Simulation summary

compound; symmetry; case; measured; functional; remark; result
In2 Se6 Zn3; R3; Se-on-Zn antisite defect; -; r2SCAN+rVV10 with HSE06 band edges; further charges may be stable; emission width at 300 K (electron capture at charge +1) 0.40 eV
Co3IrGe4; Pm; -; -; LDA; -; density of states within about 0.4 eV of the Fermi level 0.721 states/eV per atom
Ge1 Sc4 Te3; Cmmm; -; -; r2SCAN; -; volume 24.5 Å³ per atom
F-43m CdS(110) on F-43m AlAs(110); -; -; -; r2SCAN+rVV10 with HSE06 band edges; this method missed its lab check; conduction offset (film less substrate) -0.90 eV
Cs2O (cesium oxide); Fm-3m; -; Cs2O (R-3m): smallest direct gap 2.2 eV (powder, 4.2 K, optical absorption); HSE06; -; calculated smallest direct gap 2.955 eV
Co1 Fe2 Zn1; P4mm; -; -; r2SCAN; without LO-TO splitting; highest zone-center phonon frequency 307 cm⁻¹
B3 Be3 F4 Na1 O9 Sr3; R3m; n-type conduction; -; r2SCAN + spin-orbit coupling; -; "Seebeck coefficient at 900 K (doping 1e+18 per cm³) -556 μV/K; Seebeck coefficient at 900 K (doping 1e+19 per cm³) -360 μV/K; Seebeck coefficient at 900 K (doping 1e+20 per cm³) -174 μV/K"
Ga1 In1 Se3 Te1 Zn1; P1; -; -; r2SCAN; -; "lattice constant a 5.870 Å; lattice constant b 5.875 Å; lattice constant c 6.905 Å; density 5.248 g/cm³; mean distance to the nearest neighbour 2.488 Å; mean distance from Se to its 3 nearest neighbours 2.507 Å"
Ba3 O9 Sb2 Sr1; P-1; La atom occupying a Sr lattice site, site 1b at 0 0 0.5, in the growth that favours it most; -; r2SCAN with HSE06 band edges; further charges may be stable; formation energy with Fermi level at valence band top (charge +1) -3.03 eV
Pd1 V6 W1; Pmmm; -; -; r2SCAN+rVV10; -; "density of states within about 0.4 eV of the Fermi level 0.821 states/eV per atom; energy relative to the I4/mmm order -29.46 meV/atom"
Al1 Cu5 Zn1; Cmcm; -; -; r2SCAN; -; "permittivity at 633 nm (ε1) -17; permittivity at 633 nm (ε2) 10"
ordered Sb2Se2.25S0.75; P-1; holes; -; r2SCAN + spin-orbit coupling; The undoped crystal's own electrons and holes change the coefficient by 10 μV/K or more up to 10¹⁸ per cm³ at 900 K, and the second set's often at heavier doping and lower temperature too. Those values hang on the gap, and on giving electrons and holes the same relaxation time. r2SCAN usually makes a gap too narrow. In the DFT code and without spin-orbit coupling, HSE06 gives these bands a gap of 1.48 eV; "Seebeck coefficient at 900 K (doping 1e+18 per cm³) 458 μV/K; Seebeck coefficient at 900 K (doping 1e+19 per cm³) 510 μV/K; Seebeck coefficient at 900 K (doping 1e+20 per cm³) 316 μV/K; Seebeck coefficient at 900 K (doping 1e+21 per cm³) 128 μV/K"